K3Zr4Ag2F23 (P21/c, 64 atoms per cell, diffraction) by measurement -> unit-cell volume 887.3 Å³
Sr2CrWO6 (double perovskite, Fm-3m, Z = 4) by measurement -> unit-cell volume 480.4 Å³
ZrCr2 (C15, Fd-3m, 24 atoms per cell, baked, X-ray diffraction) by measurement -> unit-cell volume 372.9 Å³
Ag3SbS3 (pyrargyrite, R3c, hexagonal axes, 42 atoms per cell) by measurement -> unit-cell volume 921.5 Å³
ZnAl2O4 (spinel, Fd-3m, 56 atoms per cell, X-ray diffraction) by measurement -> unit-cell volume 528.7 Å³
W (bcc, Im-3m, 2 atoms per cell, pyrolytic deposit) by measurement -> unit-cell volume 31.55 Å³
ZrOs2 (C14, P63/mmc, Z = 4) by measurement -> unit-cell volume 199 Å³
Ba3Ho4O9 (R3, hexagonal axes, Z = 3, diffraction) by measurement -> unit-cell volume 809.3 Å³
PbI2 (P-3m1, 3 atoms per cell, 298 K) by measurement -> unit-cell volume 125.5 Å³
Cs2NaAmCl6 (Fm-3m, Z = 4, X-ray powder diffraction) by measurement -> unit-cell volume 1279 Å³
Zr2Cs(PO4)3 (rhombohedral, R-3c, hexagonal axes, 108 atoms per cell) by measurement -> unit-cell volume 1600 Å³
LaCuSeO (P4/nmm, 8 atoms per cell, powder, X-ray diffraction) by measurement -> unit-cell volume 145.5 Å³